AgNi2Ga (space group P4/mmm) by r2SCAN (remark: without LO-TO splitting) => top zone-centre optical mode 253 cm-1
YIr₂Ga₂ (space group P4/nmm) by r2SCAN => N(EF) with SOC 0.43 per eV per atom
K₂CaPuO₆ (space group Fm-3m) by r2SCAN => volume 15.5 Å³/atom
La₆RuAg₅ (space group Cmmm) by r2SCAN => number of electrons in occupied 4d states per Ag atom 9.7, occupied Ag 4d band center relative to the Fermi level -5.09 eV
Y4AsP2S (space group P2/m) by r2SCAN => room-temperature resistivity 16.0 μΩ cm
LaMnF5 (space group C2/c) by r2SCAN+U => hull distance 102 meV per atom, D_calc 3.96 g cm⁻³
SrMg₂As₂ (space group P-3m1), (10-11) face, outermost layer Mg, subsurface As, from the bulk band edges by HSE06 => surface IP 4.05 eV
Sr₂Ir (space group Fm-3m) by r2SCAN => net spin moment 0.00 μB per atom
Pd₁₅AuSn₄ (space group P4/mmm) by r2SCAN => ħω_p (intraband, unscreened) 2.57 eV, minimum unscreened plasma energy over polarizations 2.01 eV, plasmonic figure of merit −ε′/ε″ at 633 nm 0.26, solar absorptance of an opaque sample 35 %, T_vis of a 10 nm film 18 %, width of the energy range where the principal components of Re ε differ in sign 0.00 eV
LaAgOS (space group P4/nmm) by phonons at Γ and the response to a field (r2SCAN) => static dielectric constant εs (AMSET input) 26.4, effective polar-optical-phonon (POP) energy 37 meV
α-Si3N4 (space group P31c), N vacancy, site 2a at 0 0 0.29 by HSE06 => zero-phonon line energy E_ZPL for capture of a hole by the defect with charge -1 3.13 eV, Franck–Condon shift for hole capture at charge -1 1.01 eV, mean phonon energy ħω for hole capture at q = -1 79 meV, lower-bound Huang-Rhys factor for capture of a hole by the defect with charge -1 12.8, classical barrier for nonradiative hole capture in charge state -1 1.13 eV, luminescence band maximum for radiative capture of a hole by the defect with charge -1 2.13 eV
ZrCu2 (space group I4/mmm) by r2SCAN => first-neighbor distance r(Cu–Cu) 2.60 angstrom, closest Zr–Cu contact distance 2.71 angstrom
Ni₂Ga₂Al (space group P-3m1), (0001)-plane biaxial strain: +0.5% by HSE06 => wavenumber of the lowest-lying optical phonon at the Brillouin zone centre (negative if imaginary) 152.3 cm-1
ordered Zr₀.₈Ti₀.₂N (space group I4/m) by r2SCAN => ħω_p (intraband, unscreened) 7.57 eV, minimum unscreened plasma energy over polarizations 7.31 eV, ħω of the lowest plasmon 3.17 eV, width of the transparency window above the plasmon 0.00 eV, plasmonic figure of merit −ε′/ε″ at 633 nm 4.6, solar absorptance of an opaque sample 17 %
Ta₃Re (space group Fm-3m), (111) face by r2SCAN => work function 3.81 eV
SnGeS2 (space group Pm) by r2SCAN+rVV10 => effective electron mass at 5° to the a* axis 0.22 m₀, electron effective mass along b 0.33 m₀, conduction-band effective mass at 5° from the c axis 0.62 m₀
NaInO₂ (space group R-3m) by MS-B86bl => volume 12.9 Å³/atom
ScCrPd₆ (space group P4/mmm), (112) face, outermost layer ScCrPd₆, subsurface ScCrPd₆ by r2SCAN => sphere-integrated magnetic moment of the topmost chromium atoms 3.70 μB
CuGeO₃ (space group P2₁/c) by r2SCAN => rms displacement of Cu along the a axis at 298 K 0.069 angstrom, b-axis RMS displacement of Cu at 298 K 0.084 angstrom, rms displacement of Cu along c at 298 K 0.072 angstrom, rms displacement of Ge along the a axis at 298 K 0.057 angstrom, b-axis RMS displacement of Ge at 298 K 0.060 angstrom, rms displacement of Ge along c at 298 K 0.056 angstrom
CdGaSbSe (space group R3m), (11-20) face, t_film = 15.1 Å by HISS+SOC => theoretical lowest direct band-gap energy E_dir 1.623 eV
sanbornite (BaSi₂O₅) by PBE0 => E_form -3.06 eV/atom [observed: formation enthalpy = -2553 kJ/mol, or -3.307 eV/atom (298 K, calorimetry)]
MoWIrCo (space group P4/mmm), (2+2) SL by r2SCAN => E_form -0.06 eV/atom
Zr₃Pd₄Sb₄ (space group I-42m) by r2SCAN (remark: signs depend on the cell's orientation) => d14 1.4 pC/N, d36 1.5 pC/N
MoBO3 (space group R-3c), (10-14) surface by r2SCAN => γ_surf 1.24 J/m2
CsKTe (space group F-43m) by HSE06+BSE => Eb (lowest direct exciton) 0.558 eV, lowest bright exciton energy 2.370 eV
Ti₂ZnO (space group Cmcm) by r2SCAN => D_calc 5.88 g cm⁻³, energy above the lowest-energy combination of other phases 97 meV per atom, atomisation energy per atom 4.89 eV/atom, density of states at the Fermi level 0.50 per eV per atom
V₃FePt₁₂ (space group P4/mmm) by r2SCAN => N(EF) with SOC 0.90 per eV per atom, cohesion energy calculated with SO coupling 5.47 eV/atom
Ba2RhPtGa6 (space group R-3m) by r2SCAN => ε2^inter(3 eV) 13, ε2^inter(5 eV) 5.9
Cu₂BeSiS₄ (space group I-42m), missing sulfur atom by HSE06 => (0/−1) acceptor level above the valence band 1.81 eV, (0/−1) acceptor level below the conduction band 0.90 eV, (−1/−2) double acceptor level above the valence band 2.04 eV, (−1/−2) double acceptor level below the conduction band 0.67 eV
K₂S₂O₅ (space group P2₁/m), (010) face, t_film = 12.3 Å by HISS => surface electron affinity 1.70 eV
TiN(001)/rock salt-type BaO(110) stack by r2SCAN+rVV10 with HSE06 band edges => barrier height ΦBn -0.17 eV
MgAu₄Zn₂Sn (space group R-3m) by r2SCAN => Vzz(Mg) -0.17 ×10²¹ V/m², (Vxx − Vyy)/Vzz at the Mg site 0.00, size of the Mg NMR quadrupolar coupling CQ 0.822 MHz, Mg NQR frequency ν_NQR (highest line) 0.247 MHz, Vzz(Zn) 5.08 ×10²¹ V/m², (Vxx − Vyy)/Vzz at the Zn site 0.00